Simulation summary

According to r2SCAN+U+rVV10, monoclinic CoC₄O₄·4H₂O (C2/c, monoclinic) has a largest spin moment within a sphere of 2.64 μB, a mean spin splitting in the top 1 eV of filled states of 0.058 eV, a mean spin splitting in the bottom 1 eV of empty states of 0.011 eV and a best other order less best altermagnet of -0.1 meV per magnetic atom.
At the r2SCAN meta-GGA level, Ti2PdAu6 (C2/m) shows a largest spin moment within a sphere of 0.68 μB.
At the r2SCAN+rVV10 level, monoclinic CsOsOBr₄ (C2/m, monoclinic) shows a largest spin moment within a sphere of 0.90 μB.
When CaMnO3 (Pnma) is measured, the ordered moment is 2.6 μB (for Mn). At the r2SCAN+U level, tetragonal perovskite CaMnO₃ shows a largest spin moment within a sphere of 2.52 μB and a best other order less best altermagnet of -1.9 meV per magnetic atom.
According to r2SCAN+rVV10, C12H8Cl2MnN4 (P21/c) has a largest spin moment within a sphere of 4.28 μB and a best other order less best altermagnet of -3.9 meV per magnetic atom.
At the r2SCAN+rVV10 level, monoclinic Tl₃InU₂Se₆ (C2/m, monoclinic) shows a largest spin moment within a sphere of 2.45 μB.
At the r2SCAN meta-GGA level, monoclinic FeNi₄Ga (C2/m, monoclinic) shows a largest spin moment within a sphere of 3.08 μB.
At the r2SCAN meta-GGA level, rhombohedral Mn₂PdN (R3̄m, rhombohedral) shows a largest spin moment within a sphere of 3.40 μB.
According to r2SCAN+rVV10, monoclinic V₂MoTe₆ (C2/m, monoclinic) has a largest spin moment within a sphere of 1.46 μB.
According to r2SCAN+rVV10, monoclinic KCmGeSe₄ (P2₁, monoclinic) has a largest spin moment within a sphere of 6.79 μB, a mean spin splitting in the top 1 eV of filled states of 0.022 eV, a mean spin splitting in the bottom 1 eV of empty states of 0.008 eV and a best other order less best altermagnet of -0.2 meV per magnetic atom.
At the r2SCAN meta-GGA level, CaFeCoAs2 (I-4m2) shows a largest spin moment within a sphere of 2.48 μB.
At the r2SCAN+U level, monoclinic Na₃GaCr₂O₆ (C2/m, monoclinic) shows a largest spin moment within a sphere of 2.46 μB.